Computed values

When Y3Ag2Al4 [C2/m] is calculated with r2SCAN, the energy above hull is 20 meV/atom, the cohesive energy is 4.09 eV/atom, the states at Fermi level is 0.49 per eV per atom, the unenhanced Sommerfeld coefficient is 10.44 mJ/(mol K²) and the density is 5.06 g/cm³.

When BrCl5HfRb2 [I4mm] is calculated with r²SCAN+rVV10, the isochoric heat capacity (50 K) is 110.7 J/(mol K), the isochoric heat capacity (100 K) is 166.5 J/(mol K), the isochoric heat capacity (200 K) is 203.4 J/(mol K), the isochoric heat capacity (298 K) is 214.2 J/(mol K), the isochoric heat capacity (600 K) is 221.4 J/(mol K) and the isochoric heat capacity (1000 K) is 223.2 J/(mol K).

When Ba3GaZn3 [C2/m] is calculated with r2SCAN, the energy above hull is 44 meV/atom, the cohesive energy is 2.16 eV/atom, the states at Fermi level is 0.66 per eV per atom, the unenhanced Sommerfeld coefficient is 10.92 mJ/(mol K²) and the density is 5.06 g/cm³.

When a (001)-oriented film of Ni3P (with a thickness of about 10 Å) is calculated with PBEsol+DMFT, the electronic heat capacity coefficient γ is 6.916 mJ/(mol K²).

We ran r2SCAN on Co2PdRh [P4/mmm] and found that its energy above hull is 49 meV/atom, its cohesive energy is 4.72 eV/atom, its states at Fermi level is 0.73 per eV per atom, its unenhanced Sommerfeld coefficient is 6.88 mJ/(mol K²) and its density is 10.44 g/cm³.

When AlLaTe2 [Pm] is calculated with r²SCAN+rVV10, the vibrational entropy (50 K) is 22.4 J/(mol K), the vibrational entropy (100 K) is 63.2 J/(mol K), the vibrational entropy (200 K) is 121.2 J/(mol K), the vibrational entropy (298 K) is 158.8 J/(mol K), the vibrational entropy (600 K) is 227.2 J/(mol K) and the vibrational entropy (1000 K) is 277.6 J/(mol K).

When MoN2Zr [P-6m2] is calculated with PET-OMAD-S (machine-learned potential), the lowest optical phonon at the zone centre (negative if imaginary) is 150.0 cm⁻¹, the mean linear thermal expansion coefficient at 300 K is 7.135 10⁻⁶/K, the thermal expansion coefficient across the c axis at 300 K is 14.57 10⁻⁶/K, the thermal expansion coefficient along the c axis at 300 K is -7.731 10⁻⁶/K, the mean Grüneisen parameter at 300 K is 1.938 and the heat capacity at constant pressure at 300 K is 79.56 J/(mol K).

Experimentally, NiSe2 (Pa-3) has a Sommerfeld coefficient of 8.49 mJ/(mol K²) (by heat capacity). When NiSe2 [P-3m1] is calculated with PBEsol+DMFT, the electronic heat capacity coefficient γ is 3.516 mJ/(mol K²).

We ran PET-OMAD-S (machine-learned potential) on YAg [Pm-3m] and found that its mean linear thermal expansion coefficient at 300 K is 16.63 10⁻⁶/K, its mean Grüneisen parameter at 300 K is 1.913, its heat capacity at constant pressure at 300 K is 50.26 J/(mol K) and its entropy at 298.15 K is 91.10 J/(mol K).

We ran PET-MAD, harmonic, on a structure that the potential relaxed and DFT didn't on Mg2Se4W [Cm] and found that its ratio of the lowest phonon gap's upper edge to its lower (1 if there is no gap) by a learned potential is 1, its zero-point energy by a learned potential is 31.7 meV per atom and its vibrational entropy at 298 K by a learned potential is 231.7 J/(mol K).

When CaIrNiP2 (100) [I-4m2] (3.9 Å thick) is calculated with PBEsol+DMFT, the electronic heat capacity coefficient γ is 8.195 mJ/(mol K²).

When AgCa2Zn5 [Cmcm] is calculated with r2SCAN, the energy above hull is 23 meV/atom, the cohesive energy is 2.06 eV/atom, the states at Fermi level is 0.43 per eV per atom, the unenhanced Sommerfeld coefficient is 8.24 mJ/(mol K²) and the density is 5.38 g/cm³.

Measurements on CaGaSi (phase not stated) find a Sommerfeld coefficient of 3.9 mJ/(mol K²). We ran r2SCAN on CaGaSi [P63/mmc] and found that its energy above hull is 0.0 meV/atom, its cohesive energy is 3.73 eV/atom, its states at Fermi level is 0.39 per eV per atom, its unenhanced Sommerfeld coefficient is 2.79 mJ/(mol K²) and its density is 3.55 g/cm³.

When amorphous Hf67Si14Ba13Al6 oxide is calculated with r²SCAN+rVV10 (remark: a learned potential made the glass), the vibrational entropy at 300 K is 2.45 k_B per atom and the zero-point energy is 71.4 meV/atom.

We ran r2SCAN on Sr3In2Ge3O12 [Ia-3d] and found that its isochoric heat capacity (50 K) is 58 J/(mol K), its isochoric heat capacity (100 K) is 164 J/(mol K), its isochoric heat capacity (200 K) is 310 J/(mol K), its isochoric heat capacity (298 K) is 384 J/(mol K), its isochoric heat capacity (600 K) is 462 J/(mol K) and its isochoric heat capacity (1000 K) is 484 J/(mol K).

We ran PBEsol+DMFT on SSe5Sn2V [Cm] and found that its electronic heat capacity coefficient γ is 32.760 mJ/(mol K²).

We ran r2SCAN on Ru2Sc3Y [P4/mmm] and found that its energy above hull is 54 meV/atom, its cohesive energy is 5.22 eV/atom, its states at Fermi level is 0.73 per eV per atom, its unenhanced Sommerfeld coefficient is 10.32 mJ/(mol K²) and its density is 5.75 g/cm³.

When FKNb4O5 [P4/mmm] is calculated with r2SCAN, the energy above hull is 0.0 meV/atom, the cohesive energy is 6.33 eV/atom, the states at Fermi level is 0.18 per eV per atom, the unenhanced Sommerfeld coefficient is 4.7 mJ/(mol K²) and the density is 5.83 g/cm³.

We ran r²SCAN+U+rVV10 on I6PaTi [P-31m] and found that its isochoric heat capacity (50 K) is 120.8 J/(mol K), its isochoric heat capacity (100 K) is 168.0 J/(mol K), its isochoric heat capacity (200 K) is 190.4 J/(mol K), its isochoric heat capacity (298 K) is 195.2 J/(mol K), its isochoric heat capacity (600 K) is 198.4 J/(mol K) and its isochoric heat capacity (1000 K) is 199.2 J/(mol K).

We ran r2SCAN on Al2GdHgMg3Y2 [Amm2] and found that its energy above hull is 0.0 meV/atom, its cohesive energy is 3.20 eV/atom, its states at Fermi level is 0.44 per eV per atom, its unenhanced Sommerfeld coefficient is 9.45 mJ/(mol K²), its density is 5.10 g/cm³ and its formation energy with spin-orbit coupling is -0.437 eV/atom.

We ran r2SCAN on SnTi2 [P63/mmc] and found that its energy above hull is 14 meV/atom, its cohesive energy is 4.58 eV/atom, its states at Fermi level is 0.26 per eV per atom, its unenhanced Sommerfeld coefficient is 1.83 mJ/(mol K²), its density is 6.52 g/cm³ and its formation energy with spin-orbit coupling is -0.370 eV/atom.

When BaFeF4 [Cmc21] is calculated with r²SCAN+U, the isochoric heat capacity (50 K) is 35.4 J/(mol K), the isochoric heat capacity (100 K) is 78.6 J/(mol K), the isochoric heat capacity (200 K) is 120.0 J/(mol K), the isochoric heat capacity (298 K) is 134.4 J/(mol K), the isochoric heat capacity (600 K) is 145.2 J/(mol K) and the isochoric heat capacity (1000 K) is 148.2 J/(mol K).

We ran PBEsol+DMFT on CrMn3P4 [Pm] and found that its electronic heat capacity coefficient γ is 45.400 mJ/(mol K²).

When GaNi5Zn2 [I4/mmm] is calculated with r2SCAN, the energy above hull is 23 meV/atom, the cohesive energy is 3.87 eV/atom, the states at Fermi level is 0.54 per eV per atom, the unenhanced Sommerfeld coefficient is 10.16 mJ/(mol K²) and the density is 9.07 g/cm³.